Simulation summary

Experimentally, Al2Si2O5(OH)4 (P1) has a refractive index of 1.563 (kaolinite, at 589 nm) and a size of the birefringence of 0.007 (kaolin). With HSE, we obtain for kaolinite Al$_2$Si$_2$O$_5$(OH)$_4$ a clamped-ion dielectric permittivity ε(∞) of 2.43, a refractive index n of 1.56, an optical birefringence of 0.012, a normal-incidence reflectance below the band gap of 0.048 and an electronic part of the polarisability (α$_{el}$) of 12.5 Å³ per formula unit.
In the lab, KBe2(BO3)F2 (R32) shows a refractive index of 1.41 (at 400 nm, along c) and a size of the birefringence of 0.088 (at 400 nm, optically negative). Calculations on KBBF (R32) with r²SCAN yield a clamped-ion dielectric permittivity ε(∞) of 2.15, an ionic dielectric constant of 3.07, a refractive index n of 1.47, an optical birefringence of 0.081, a normal-incidence reflectance below the band gap of 0.036 and an electronic part of the polarisability (α$_{el}$) of 6.92 Å³ per formula unit.
Calculations on Be$_2$TeS (I$\bar{4}$2d) with r²SCAN yield a clamped-ion dielectric permittivity ε(∞) of 6.17, an ionic dielectric constant of 1.88, a refractive index n of 2.48, an optical birefringence of 0.007, a normal-incidence reflectance below the band gap of 0.181 and an electronic part of the polarisability (α$_{el}$) of 11.0 Å³ per formula unit.
Calculations on CuCrTeO$_6$ (P4$_2$nm) with PBEsol+U (remark: has imaginary modes) yield a clamped-ion dielectric permittivity ε(∞) of 10.1, a refractive index n of 3.18, an optical birefringence of 0.062, a normal-incidence reflectance below the band gap of 0.272, an electronic part of the polarisability (α$_{el}$) of 16.8 Å³ per formula unit and a frequency of the highest polar LO mode of 736 1/cm.
In experiments on ZnSiAs2 (I-42d), the electronic permittivity is 10.308 (in the basal plane). With HSE06+D3, we obtain for chalcopyrite zinc silicon arsenide a clamped-ion dielectric permittivity ε(∞) of 10.1.
With HSE, we obtain for LaCrOS$_2$ (Pnma) a clamped-ion dielectric permittivity ε(∞) of 7.06, a refractive index n of 2.66, an optical birefringence of 0.324, a normal-incidence reflectance below the band gap of 0.205 and an electronic part of the polarisability (α$_{el}$) of 14.1 Å³ per formula unit.
With r²SCAN, we obtain for Ca$_2$Ti$_2$O$_5$Se$_2$ (C2/m) a clamped-ion dielectric permittivity ε(∞) of 5.42, an ionic dielectric constant of 42.6, a refractive index n of 2.33, an optical birefringence of 0.139, a normal-incidence reflectance below the band gap of 0.159 and an electronic part of the polarisability (α$_{el}$) of 25.2 Å³ per formula unit.
With r²SCAN, we obtain for K3Ta3O6(BO3)2 (P-62m) a clamped-ion dielectric permittivity ε(∞) of 3.87, an ionic dielectric constant of 37.2, a refractive index n of 1.97, an optical birefringence of 0.055, a normal-incidence reflectance below the band gap of 0.106 and an electronic part of the polarisability (α$_{el}$) of 30.6 Å³ per formula unit.
Calculations on TaMnCoGa (F$\bar{4}$3m) with r²SCAN yield a clamped-ion dielectric permittivity ε(∞) of 35.1, an ionic dielectric constant of 22.9, a refractive index n of 5.93, an optical birefringence of 0.000, a normal-incidence reflectance below the band gap of 0.506 and an electronic part of the polarisability (α$_{el}$) of 11.2 Å³ per formula unit.
Calculations on C$_2$H$_4$Ba$_2$F$_2$O$_6$S$_2$ (P2$_1$/c) with HSE yield a clamped-ion dielectric permittivity ε(∞) of 2.50, a refractive index n of 1.58, an optical birefringence of 0.034, a normal-incidence reflectance below the band gap of 0.051 and an electronic part of the polarisability (α$_{el}$) of 18.4 Å³ per formula unit.
In experiments on SrO (rock salt, Fm-3m), the electronic permittivity is 3.3. In experiments on SrO (rock-salt, Fm-3m), the refractive index is 1.87 (at 589 nm). With r²SCAN, we obtain for SrO (Pm-3m) a clamped-ion dielectric permittivity ε(∞) of 4.09, an ionic dielectric constant of 49.7, a refractive index n of 2.02, an optical birefringence of 0.000, a normal-incidence reflectance below the band gap of 0.114 and an electronic part of the polarisability (α$_{el}$) of 3.62 Å³ per formula unit.
With HSE, we obtain for MgP$_6$N$_{12}$H$_4$ (Cmce) a clamped-ion dielectric permittivity ε(∞) of 3.71, a refractive index n of 1.93, an optical birefringence of 0.072, a normal-incidence reflectance below the band gap of 0.100 and an electronic part of the polarisability (α$_{el}$) of 24.9 Å³ per formula unit.
Calculations on MgCrO$_4$·5H$_2$O (P$\bar{1}$) with r²SCAN and r²SCAN+rVV10 yield a clamped-ion dielectric permittivity ε(∞) of 2.57, an ionic dielectric constant of 3.25, a refractive index n of 1.60, an optical birefringence of 0.036, a normal-incidence reflectance below the band gap of 0.054 and an electronic part of the polarisability (α$_{el}$) of 15.1 Å³ per formula unit.
With r²SCAN, we obtain for Zr₂Pt₂AlBi (No. 122) a clamped-ion dielectric permittivity ε(∞) of 17.3, an ionic dielectric constant of 4.55, a refractive index n of 4.16, an optical birefringence of 0.019, a normal-incidence reflectance below the band gap of 0.375 and an electronic part of the polarisability (α$_{el}$) of 26.0 Å³ per formula unit.
With r²SCAN, we obtain for SrAu$_2$P$_4$ (Fddd) a clamped-ion dielectric permittivity ε(∞) of 11.5, an ionic dielectric constant of 7.21, a refractive index n of 3.39, an optical birefringence of 0.700, a normal-incidence reflectance below the band gap of 0.296 and an electronic part of the polarisability (α$_{el}$) of 29.0 Å³ per formula unit.
With r²SCAN and r²SCAN+rVV10, we obtain for Bi3SbS6 (P21/m) a clamped-ion dielectric permittivity ε(∞) of 11.5, an ionic dielectric constant of 56.9, a refractive index n of 3.39, an optical birefringence of 0.590, a normal-incidence reflectance below the band gap of 0.296 and an electronic part of the polarisability (α$_{el}$) of 48.2 Å³ per formula unit.
Calculations on BaNiRu2O8 (C2/m) with HSE yield a clamped-ion dielectric permittivity ε(∞) of 4.05, a refractive index n of 2.01, an optical birefringence of 0.156, a normal-incidence reflectance below the band gap of 0.113 and an electronic part of the polarisability (α$_{el}$) of 22.3 Å³ per formula unit.
Calculations on CaZn2WN4 (Pmn21) with HSE yield a clamped-ion dielectric permittivity ε(∞) of 5.47, a refractive index n of 2.34, an optical birefringence of 0.036, a normal-incidence reflectance below the band gap of 0.161 and an electronic part of the polarisability (α$_{el}$) of 15.4 Å³ per formula unit.
With HSE, we obtain for Ti(AsO$_4$)F (C2/c) a clamped-ion dielectric permittivity ε(∞) of 3.59, a refractive index n of 1.90, an optical birefringence of 0.206, a normal-incidence reflectance below the band gap of 0.096 and an electronic part of the polarisability (α$_{el}$) of 9.93 Å³ per formula unit.
With HSE, we obtain for PdRhF$_6$ (R$\bar{3}$) a clamped-ion dielectric permittivity ε(∞) of 5.00, a refractive index n of 2.24, an optical birefringence of 0.153, a normal-incidence reflectance below the band gap of 0.146 and an electronic part of the polarisability (α$_{el}$) of 13.4 Å³ per formula unit.
Calculations on K$_2$SrBe$_2$F$_8$ (R$\bar{3}$m) with r²SCAN (remark: has imaginary modes) yield a clamped-ion dielectric permittivity ε(∞) of 2.02, a refractive index n of 1.42, an optical birefringence of 0.006, a normal-incidence reflectance below the band gap of 0.030, an electronic part of the polarisability (α$_{el}$) of 10.3 Å³ per formula unit and a frequency of the highest polar LO mode of 907 1/cm.
With r²SCAN and r²SCAN+rVV10, we obtain for CsPdCl3 (Ibam) a clamped-ion dielectric permittivity ε(∞) of 3.39, an ionic dielectric constant of 2.07, a refractive index n of 1.84, an optical birefringence of 0.444, a normal-incidence reflectance below the band gap of 0.088 and an electronic part of the polarisability (α$_{el}$) of 15.8 Å³ per formula unit.
Calculations on Ga$_4$Cr$_2$O$_9$ (P$\bar{3}$c1) with r²SCAN+U and HSE06 yield a clamped-ion dielectric permittivity ε(∞) of 4.27, an ionic dielectric constant of 8.40, a refractive index n of 2.07, an optical birefringence of 0.019, a normal-incidence reflectance below the band gap of 0.121 and an electronic part of the polarisability (α$_{el}$) of 18.1 Å³ per formula unit.
Calculations on Mg$_6$MnSe$_8$ (Fm$\bar{3}$m) with r²SCAN and HSE06 yield a clamped-ion dielectric permittivity ε(∞) of 7.23, an ionic dielectric constant of 8.17, a refractive index n of 2.69, an optical birefringence of 0.000, a normal-incidence reflectance below the band gap of 0.209 and an electronic part of the polarisability (α$_{el}$) of 51.6 Å³ per formula unit.